## SnH10C6N4Cl6 (P21/c, 54 atoms per cell, 223 K, diffraction)
Experimental results
unit cell volume: 739.8 Å³, or 13.70 Å³ per atom

## Hf6Ni16Ge7 (Mg6Cu16Si7 type, Fm-3m, Z = 4)
Experimental results
unit cell volume: 1563 Å³, or 13.48 Å³ per atom

## BaAu2 (P6/mmm, 3 atoms per cell)
Experimental results
unit cell volume: 82.32 Å³, or 27.44 Å³ per atom

## Ni3P (I-4, 32 atoms per cell, diffraction)
Experimental results
unit cell volume: 351.2 Å³, or 10.98 Å³ per atom

## CdY2S4 (spinel, Fd-3m, 56 atoms per cell)
Experimental results
unit cell volume: 1394 Å³, or 24.90 Å³ per atom

## K3Li2Nb5O15 (P4bm, 50 atoms per cell, K2O:Li2O:Nb2O5 = 32:24:44 mol%)
Experimental results
unit cell volume: 634.4 Å³, or 12.69 Å³ per atom

## MgPo (NiAs type, P63/mmc, Z = 2, 298 K)
Experimental results
unit cell volume: 115.7 Å³, or 28.93 Å³ per atom

## ScNi2Al (MnCu2Al type, Fm-3m, 16 atoms per cell)
Experimental results
unit cell volume: 214.9 Å³, or 13.43 Å³ per atom

## BaNb2O6 (C2221, Z = 8, diffraction)
Experimental results
unit cell volume: 990.6 Å³, or 13.76 Å³ per atom

## H14RuS2N4O6 (P21/c, Z = 2, diffraction)
Experimental results
unit cell volume: 463 Å³, or 8.57 Å³ per atom

## Ho2Be2SiO7 (P-421m, Z = 2, diffraction)
Experimental results
unit cell volume: 252.5 Å³, or 10.52 Å³ per atom

## CdCr2Se4 (Fd-3m, Z = 8, single crystal, single-crystal X-ray diffraction)
Experimental results
unit cell volume: 1236 Å³, or 22.08 Å³ per atom

## Y3Al5O12 (Ia-3d, Z = 8, 296 K, diffraction)
Experimental results
unit cell volume: 1731 Å³, or 10.82 Å³ per atom

## Ge (Fd-3m, 8 atoms per cell, 298 K, diffraction)
Experimental results
unit cell volume: 181.1 Å³, or 22.64 Å³ per atom

## C5H3N4 (P21/c, 48 atoms per cell, 150 K, diffraction)
Experimental results
unit cell volume: 494.1 Å³, or 10.29 Å³ per atom

## SiF4 (cubic, I-43m, 10 atoms per cell)
Experimental results
unit cell volume: 159.2 Å³, or 15.92 Å³ per atom

## KDy(MoO4)2 (orthorhombic layered, Pbcn, 48 atoms per cell, single crystal, 100 K, Pbcn setting, single-crystal XRD)
Experimental results
unit cell volume: 730.8 Å³, or 15.23 Å³ per atom

## PWO5 (Pna21, 28 atoms per cell, diffraction)
Experimental results
unit cell volume: 382.6 Å³, or 13.67 Å³ per atom

## TiCo2 (C36, P63/mmc, 24 atoms per cell, Co-rich)
Experimental results
unit cell volume: 298.8 Å³, or 12.45 Å³ per atom

## Yb2Cu2O5 (Pna21, Z = 4, diffraction)
Experimental results
unit cell volume: 455.3 Å³, or 12.65 Å³ per atom

## LaCrO3 (orthorhombic perovskite, Pnma, 20 atoms per cell, ceramic, 300 K, Pbnm setting, synchrotron powder XRD)
Experimental results
unit cell volume: 233.5 Å³, or 11.68 Å³ per atom

## La(OH)3 (hexagonal, P63/m, Z = 2)
Experimental results
unit cell volume: 142.1 Å³, or 10.15 Å³ per atom

## CH2O3N4 (P-1, Z = 4, 100 K, diffraction)
Experimental results
unit cell volume: 430.5 Å³, or 10.76 Å³ per atom

## EuBe13 (NaZn13 type, Fm-3c, 112 atoms per cell)
Experimental results
unit cell volume: 1089 Å³, or 9.72 Å³ per atom

## NiTe (imgreite, P63/mmc, 4 atoms per cell, synthetic)
Experimental results
unit cell volume: 73.06 Å³, or 18.27 Å³ per atom

## LaNi5 (CaCu5 type, P6/mmm, 6 atoms per cell)
Experimental results
unit cell volume: 87.01 Å³, or 14.50 Å³ per atom

## CoSnF6 (R-3, hexagonal axes, Z = 3)
Experimental results
unit cell volume: 327.7 Å³, or 13.65 Å³ per atom

## CaGeO3 (Pnma, 20 atoms per cell, single crystal, 295 K, single-crystal X-ray diffraction)
Experimental results
unit cell volume: 206.5 Å³, or 10.32 Å³ per atom

## K2Na3InO4 (Pnnm, 40 atoms per cell, diffraction)
Experimental results
unit cell volume: 667.8 Å³, or 16.69 Å³ per atom

## BaZrS3 (distorted perovskite (GdFeO3 type), Pnma, Z = 4, single crystal, 100 K, Pnma setting, single-crystal X-ray diffraction)
Experimental results
unit cell volume: 491.8 Å³, or 24.59 Å³ per atom

## LiMgAs (antifluorite type, F-43m, 12 atoms per cell)
Experimental results
unit cell volume: 240.9 Å³, or 20.07 Å³ per atom

## NaScO2 (R-3m, hexagonal axes, 12 atoms per cell, diffraction)
Experimental results
unit cell volume: 141.2 Å³, or 11.77 Å³ per atom